Simulation summary

Calculations on Sr$_2$AsCl in #166 with PET-OMat-S (machine-learned potential) yield a volume per atom of 32.0 Å³ per atom. Calculations on Ti$_4$O$_3$N$_2$ in #123 with DFT-r2SCAN yield a volume per atom of 10.8 Å³ per atom. Calculations on Rb$_3$CuI$_2$ in #71 with DFT-PBEsol yield a volume per atom of 46.6 Å³ per atom. In the lab, Cu2ZnGeSe4 (I-42m) shows a volume of 21.73 Å³/atom (diffraction). Calculations on stannite Cu2ZnGeSe4 in I-42m with B3PW91 yield a volume per atom of 22.2 Å³ per atom. Calculations on RuPd3Ge2Si2 in P4mm with DFT-PBEsol yield a volume per atom of 14.4 Å³ per atom. Calculations on Cs$_2$CdO$_2$ in #139 with DFT-HSE06 yield a volume per atom of 29.1 Å³ per atom. Calculations on ScRuPtSn in #119 with DFT-r2SCAN yield a volume per atom of 16.8 Å³ per atom. With r2SCAN+rVV10, we obtain for Sr$_2$ThHfP$_4$ in #10 a volume per atom of 25.0 Å³ per atom. Calculations on SrPdPb$_3$ in #107 with HSE12 yield a volume per atom of 29.0 Å³ per atom. Calculations on the strontium calcium yttrium oxide SrCaY₄O₈ in No. 216 with DFT (LDA) yield a volume per atom of 15.5 Å³ per atom. Calculations on Rb$_2$TcBr$_2$I$_4$ in #12 with DFT-PBEsol yield a volume per atom of 34.8 Å³ per atom. With DFT-r2SCAN, we obtain for Li$_{10}$Zn$_3$Ge$_4$O$_{16}$ in #1 a volume per atom of 10.7 Å³ per atom.